Computed values

formula; method; theoretical E_g^dir [eV]; measured
wurtzite BP; B3LYP; 4.253; BP (F-43m): smallest direct gap = 4.25 eV (film, photo- and electroreflectance)